DFT results

Q: What does r2SCAN+U give for MnZrCl6 (R3)?
A: The formation energy is -1.93 eV/atom.

Task: estimate the HSE06 result for LiYGe (#62) (NSP calculation).
Answer: formation energy -0.81 eV/atom

Task: estimate the PBE result for ZrPH (#194).
Answer: formation energy -0.94 eV/atom

Task: estimate the r2SCAN result for BaCu2S2 (#139).
Answer: formation energy -1.12 eV/atom

Q: What does r2SCAN give for MgBi (#129)?
A: The formation energy is -0.07 eV/atom.

In experiments on IrGe (Pnma), the formation enthalpy is -66.2 kJ/mol (by direct synthesis calorimetry).
Q: What does r2SCAN give for IrGe (#12) (NSP calculation)?
A: The formation energy is -0.28 eV/atom.

Task: estimate the r2SCAN+rVV10 result for WPo3O9 (P63).
Answer: formation energy -1.49 eV/atom

Task: estimate the r2SCAN+rVV10 result for Ni2Te (P4/nmm).
Answer: formation energy -0.04 eV/atom

Task: estimate the LDA result for YVAl6 (I4mm) (remark: doubtful: it includes the strain energy of another functional's geometry).
Answer: formation energy -0.29 eV/atom

Q: What does PBE give for PdBi (#166)?
A: The formation energy is -0.11 eV/atom.

As measured, Cu3Au (phase not stated) has a formation enthalpy of -6.84 kcal/mol, or -0.0742 eV/atom (298.15 K).
Task: estimate the PBEsol result for Cu3Au (#225).
Answer: formation energy 0.01 eV/atom

Task: estimate the r2SCAN result for U2WC3 (P-3m1).
Answer: formation energy -0.22 eV/atom